Within r2SCAN, orthorhombic BrF₅ (bromine pentafluoride) (space group Pnma, #62) is found to have a formation energy per atom of -0.99 eV atom⁻¹. tetragonal AgMo₃ (space group P4/mmm, #123) was studied in PBEsol, where its lowest zone-center optical phonon frequency (negative if imaginary) equals 146.7 1/cm. B1 sodium hydride (12 GPa) was studied in PBE, where its cell volume per atom equals 10.5 Å³/atom. As measured, NaH (Fm-3m) at ambient pressure has a volume of 14.53 Å³/atom (diffraction). Within r2SCAN, tetragonal ZnBeS₂ (space group I4̄2d, #122) is found to have a density of 3.42 g/cm³, a signed distance to the hull of all other phases (positive above) of 12 meV/atom and a cohesive energy of the solid of 3.88 eV atom⁻¹. tetragonal Li₂SiN₂ (space group I4/mmm, #139) (constrained to the Li₂CN₂ lattice) was studied in r2SCAN, where its CBM effective mass equals 0.33 mₑ. Within GW (G0W0 from PBE), tetragonal Al₂PAs (space group P4̄m2, #115) is found to have a calculated electronic band gap of 2.09 eV. Within LDA, a 2D sheet of monoclinic Ta₂PdS₆ (space group C2/m, #12) (1L) is found to have a work function of 5.81 eV. Within PBEsol, A-lanthanum oxide is found to have a lowest zone-center optical phonon frequency (negative if imaginary) of 104.0 1/cm, a mean κ_lat (T = 300 K) of 4.049 W/mK, a κ_L perpendicular to c at room temperature of 4.067 W/mK, a c-axis lattice thermal conductivity at room temperature of 4.011 W/mK and an average κ_L at room temperature (isotopically pure) of 4.050 W/mK. orthorhombic Ru₃As₄Te₂ (space group Pnnm, #58) was studied in r²SCAN+rVV10, where its magnetic moment per atom equals 0.00 μB/atom. tetragonal Li₃NiMn₂F₁₂ (space group I4₁md, #109) was studied in HSE06, where its maximum local magnetic moment equals 3.28 μB, its μ_0M_s equals 0.18 T and its E(lowest non-FM order) − E(FM) equals -8 meV per magnetic atom. Gd2Co7-type La₂Co₇ (u: 6.6, double counting: fixed, kelvin: 600) was studied in PBEsol+DMFT at 600 K with U = 6.6 eV and a fixed double counting, paramagnetic, where its paramagnetic DMFT band gap equals 0.0 eV, its DFT+DMFT mass enhancement factor equals 2.0, its DMFT-calculated electronic heat capacity coefficient per f.u. equals 89.6 mJ/(mol K²), its maximum persistent local magnetic moment along one axis in the paramagnetic state (DMFT) equals 0.8 μB and its max. local √⟨m_z²⟩ (DMFT) equals 1.59 μB. rhombohedral LiPt₄In₄ (space group R3̄m, #166) was studied in r2SCAN, where its flat-surface solar absorptance equals 31 %, its −ε_1/ε_2 at 633 nm equals 1.09, its reflectance at 633 nm equals 72 % and its luminous transmittance in daylight (10 nm film) equals 39 %. Hg3Ni2Te2Cl6 (space group P-3m1) was studied in PBE, where its density equals 5.29 g/cm³, its signed distance to the hull of all other phases (positive above) equals 2 meV/atom and its cohesive energy of the solid equals 2.35 eV atom⁻¹. Within r²SCAN+rVV10, monoclinic Ti₂N₂IBr (space group P2/c, #13) is found to have a formation energy per atom of -1.52 eV atom⁻¹. trigonal MgBe₂N₂ (space group P3̄m1, #164) (uniaxial strain ∥ [0001]: +1%, transverse dimensions constant) was studied in GW (G0W0 from PBE), where its calculated smallest valence-to-conduction band gap at the same k-point equals 6.504 eV. orthorhombic MnO (manganese(II) oxide) (space group Pmmn, #59) was studied in r²SCAN+U, where its formation energy per atom equals -1.97 eV atom⁻¹. Experimentally, MnO (Fm-3m) has a formation enthalpy of -385.2 kJ/mol (powder, tabulated thermochemical value). rock salt hafnium nitride (4.5 GPa) was studied in PBE+SOC, where its near-Fermi-level density of states (DOS, window half-width ≈ 0.2 eV) equals 0.296 states/eV per atom and its average v_F equals 10.88 10⁵ m/s. Within r2SCAN, tetragonal HfTa₈ (space group I4/mmm, #139) is found to have a flat-surface solar absorptance of 32 %, a −ε_1/ε_2 at 633 nm of 0.78, a reflectance at 633 nm of 59 % and a daylight transmission through a film of thickness 10 nm of 46 %. Within r²SCAN+rVV10, Cd2P3I (space group C2/c) is found to have a magnetic moment per atom of 0.00 μB/atom. tetragonal BeSi₂As₂ (space group I4₁/amd, #141) was studied in PET-OMat, where its (∂P/∂T)_V at room temperature (MLIP) equals 0.89 MPa/K. hexagonal Ga₂SeS (space group P6₃mc, #186) was studied in G0W0 from r²SCAN, where its calculated E_g,dir − E_g (G0W0, no excitonic effects) equals 0.05 eV. Within r²SCAN+rVV10, averaged at 300 K, rhombohedral AuAlS₂ (space group R3̄m, #166) is found to have an average effective mass of holes of 0.66 mₑ. Na2GeSe3 (space group Cmc21) was studied in DD-RSH-CAM with spin-orbit coupling, where its calculated DD-RSH-CAM E_g(min. direct) − E_g(fundamental) equals 0.00 eV. Within r2SCAN, K3Au3As2 (space group R-3m) is found to have a magnetic moment per atom of 0.00 μB/atom. Within PET-OMat, cubic LaB₆ (lanthanum hexaboride) (space group Pm3̄m, #221) is found to have a (∂P/∂T)_V at room temperature (MLIP) of 2.86 MPa/K. Within HSE06, TlCrS2 (space group R3m) is found to have a calculated electronic band gap of 0.36 eV. Ti₂CGe MAX phase (space group P6₃/mmc, #194) was studied in r2SCAN, where its formation energy per atom equals -0.93 eV atom⁻¹. cubic Ca₃PCl₃ (space group Pm3̄m, #221) ((001) biaxial strain, ε = +1.5%) was studied in HSE06@PBE, where its calculated smallest valence-to-conduction band gap at the same k-point equals 2.901 eV. Within PBEsol, h-ScN (space group P63/mmc) is found to have a G_Hill of 70.79 GPa, a polycrystalline Young's modulus (Hill) of 186.7 GPa and a Poisson's ratio from the Hill-averaged bulk and shear moduli of 0.319. Within PBEsol, α-quartz SiO2 (space group P3121) (+2% biaxial strain in the (0001) plane) is found to have a strain energy per atom of 1.629 meV/atom and a mean in-plane stress (negative in compression) of 1.381 GPa. tetragonal CaC₂ (calcium carbide) (space group I4/mmm, #139) ((100) biaxial strain, ε = +1.6%) was studied in r2SCAN, where its lowest zone-center optical phonon frequency (negative if imaginary) equals 230.9 1/cm. Within PBEsol, tetragonal Hf₂TaTc₂Ir (space group P4/mmm, #123) is found to have an electrical resistivity due to phonon scattering at room temperature along the least resistive direction of 10.19 μΩ·cm, an electrical resistivity anisotropy ratio (max/min) of 1.24, a Ziman resistivity ρ_e-ph at T = 77 K of 1.68 μΩ·cm, a phonon-limited TCR at room temperature of 0.362 % per K, a Drude relaxation time at room temperature of 24.6 fs and a DFT-PBEsol intraband plasma frequency of 4.28 eV.